Experimental results

NiF2 (P42/mnm, 6 atoms per cell, diffraction) by measurement -> cell volume V 67 Å³